Calculated properties

[DFT (PBEsol)] In2 N5 Sc2 Y1 (space group R-3m): calculated Eg (direct) = 1.113 eV
[PET-OMAD-S (machine-learned potential)] ZrAgAl (space group P-62m): Voigt–Reuss–Hill shear modulus = 52.05 GPa, Hill Young's modulus EH = 136.1 GPa, elastic constant C11 = 178.2 GPa, elastic constant C12 = 72.85 GPa, elastic constant C13 = 100.5 GPa, elastic constant C33 = 155.3 GPa
[r2SCAN+rVV10] Ba2 S4 Ti1 (space group Pnma) (remark: without LO-TO splitting): ω_max(Γ) = 494 1/cm
[r2SCAN + SOC] Al1 Co1 Ru1 Ti1 (space group F-43m), electrons in the conduction band (remark: The undoped crystal's own electrons and holes change the coefficient by 10 μV/K or more up to 10¹⁹ per cm³ at 300 K, up to 10²⁰ at 600 K and up to 10²¹ at 900 K, and the second set's often at heavier doping and lower temperature too. Those values, of which some even have their sign reversed, hang on the gap, and on giving electrons and holes the same relaxation time. HSE06 gives these bands a gap of 0.80 eV): peak τ-scaled power factor σS²/τ at 300 K = 43 ×10¹⁰ W/(m K² s), peak τ-scaled power factor σS²/τ at 600 K = 80 ×10¹⁰ W/(m K² s), peak τ-scaled power factor σS²/τ at 900 K = 100 ×10¹⁰ W/(m K² s)
[r2SCAN meta-GGA] Ag3 Au8 Sr1 (space group R3m): product of resistivity and electron mean free path along the least favourable axis = 21.0 ×10⁻¹⁶ Ω m²
[r2SCAN+rVV10] Si3N4 (0001) (P6_3/m) with a C (111) (Fd-3m) overlayer: shortest interatomic distance across the interface = 1.53 Å
[SCAN] Ag1 Ga2 In1 S4 (space group I4/m) (remark: doubtful): index of refraction n for 589 nm light = 2.885, extinction coefficient at 589 nm = 0.413, extinction coefficient at 193 nm = 1.961
[DFT (PBEsol)] C2 Si1 Ti1 (space group P6_3mc): formation energy = -0.10 eV atom⁻¹
[r2SCAN+rVV10] C30H24Cl6N4O8Zn2 (space group P-1): average electron effective mass = 23.00 mₑ
[DFT (PBEsol)] Ag1 Al6 Co5 (space group Cmmm): magnetic moment per atom = 0.18 μ_B/atom
[HSE06 hybrid DFT] Li2MgGeTe4 (space group I-4): calculated energy band gap = 1.94 eV
[r2SCAN+rVV10] Lu2Si2O7 (010) (C2/m) with a B (10-11) (R-3m) overlayer: work of separation = 2.56 J m-2, shortest interatomic distance across the interface = 1.44 Å, dipole potential step across the interface = 2.65 eV
[r2SCAN meta-GGA] Fr2 Ge2 O7 Pb2 (space group P-3m1): formation energy relative to the convex hull = 0.0 meV per atom, density = 6.83 g cm⁻³, SOC-corrected formation energy = -1.690 eV atom⁻¹
[r2SCAN meta-GGA] Ba1 F6 H2 Sr1 (space group C2/c): absolute value of the nuclear quadrupole coupling constant of strontium = 29.9 MHz, maximum strontium nuclear quadrupole resonance (NQR) frequency = 4.89 MHz, Vzz(H) = 1.20 ×10²¹ V/m², asymmetry parameter η of the H EFG tensor = 0.06, absolute value of the nuclear quadrupole coupling constant of hydrogen = 0.083 MHz, maximum hydrogen nuclear quadrupole resonance (NQR) frequency = 0.063 MHz
[r2SCAN+rVV10] inverse perovskite Ba3PbO (space group Pm-3m), (100) face, top layer a half-occupied layer of Ba2O, then BaPb: surface formation energy = 0.70 J m-2
[Stillinger-Weber (force field)] zinc-blende HgSe (space group F-43m), -1% uniaxial strain along [111] (remark: without LO-TO splitting): ω_max(Γ) = 217 1/cm [observed: unstrained HgSe (F-43m): highest zone-centre phonon = 133 cm⁻¹ (90 K, Raman scattering)]
[r2SCAN meta-GGA] Ca1 Cs3 O8 V2 (space group C2/m): volume magnetization μ0M = 0.043 T, spin polarisation at the Fermi level = -100 %
[r2SCAN with HSE06 band edges] Ca2 O4 Zr1 (space group Pbam), oxygen vacancy defect (v_O), 4g (0.23, 0.04, 0), in the defect's most favourable growth limit (remark: further charges may be stable): energy of defect formation with the Fermi level at the gap centre = -0.56 eV
[r2SCAN with HSE06 band edges] Sr2NbN3 (space group C2/c), Li on Sr's site, site 8f at 0.24 0.2 0.86: acceptor ionization energy (0/-) = 0.55 eV, (0/-) CTL below the CBM = 2.81 eV
[DFT (PBEsol)] Ba2MgIn3 (space group Cm), at 1.5 GPa: wavenumber of the lowest-lying optical phonon at the Brillouin zone centre (negative if imaginary) = 60.98 1/cm
[HSE06 hybrid DFT] monoclinic HfO2 (space group P2_1/c), scandium replacing hafnium next to strontium replacing hafnium (Sc_Hf–Sr_Hf) (remark: shallow levels aren't counted): lowest stable net charge = -3 e
[r2SCAN+rVV10] monolayer GeSe on Ru(10-10) (remark: the sheet didn't stay whole): work of separation without relaxation = 3.95 J m-2, work function Φ of the contact = 4.84 eV, vacuum level with the sheet relative to that without it = -0.792 eV
[r2SCAN+rVV10] melt-quenched amorphous Si0.74Mg0.18La0.08O1.14N0.42 (remark: a learned potential made the glass; this method failed its lab check; its conductivities tend to be low): Allen–Feldman (AF) thermal conductivity at T = 300 K = 0.961 W/m·K, thermal diffusivity D at T = 300 K = 0.474 mm²/s
[r2SCAN+U] Cu1 O1 (space group P4_2/mmc), temperature: 300: four-phonon contribution to the total scattering rate of heat-carrying phonons at 300 K (BTE, r2SCAN+U) = 9.5 %, mean free path at which the normalized cumulative κph reaches 0.5 at 300 K in r²SCAN+U BTE calculations = 79.5 nm, enhancement of lattice thermal conductivity by isotopic purification at 300 K (r2SCAN+U) = 3.9 %
[MACE-MPA-0 (machine-learned potential)] PdNi6Si4 (space group P3m1) (remark: without LO-TO splitting): ω_max(Γ) = 384 1/cm
[r2SCAN meta-GGA] Na3 O3 S1 V1 (space group R3c): ordinary refractive index = 1.719, nc = 1.864
[DFT (PBEsol)] Pb4Hg2Se5Te (space group P-3m1): elastic constant C33 = 78.20 GPa, elastic constant C44 = 20.94 GPa, νH = 0.352, polycrystalline longitudinal elastic wave velocity vl = 3.028 km/s, transverse acoustic velocity vT in polycrystalline form = 1.445 km/s, Debye temperature from elastic wave velocities = 161.0 K
[r2SCAN meta-GGA] Ba3 Pd1 Pt1 (space group C2/m): ε′(633 nm) = 1.9, imaginary relative permittivity (2nk) at 633 nm = 9.3
[r2SCAN+rVV10] Cu1 Fr1 Pa1 Se3 (space group Cmcm): effective mass of electrons along the crystallographic a axis = 3.2 mₑ, electron effective mass along [001] = 12 mₑ, conduction-band effective mass along b = 31 mₑ
[HSE06 + SOC] In0.1875Al0.4375Ga0.375As0.375Sb0.625/GaSb on GaSb(110): VBO (first layer relative to the second layer) = -0.360 eV, calculated energy gap of the first layer = 0.878 eV, calculated energy gap of the second layer = 0.593 eV
[r2SCAN+rVV10] Ba4 Cl1 I2 Rh1 (space group P2/m): Bader partial charge averaged over Ba sites = 1.17 e, Bader partial charge averaged over Rh sites = -2.00 e, Bader partial charge averaged over I sites = -0.88 e, Bader partial charge averaged over Cl sites = -0.92 e
[r2SCAN meta-GGA] Au4 Ba2 Sn3 Zn1 (space group P-4m2): R at λ = 450 nm = 51 %, R at λ = 550 nm = 59 %, R at λ = 633 nm = 58 %, R at λ = 650 nm = 58 %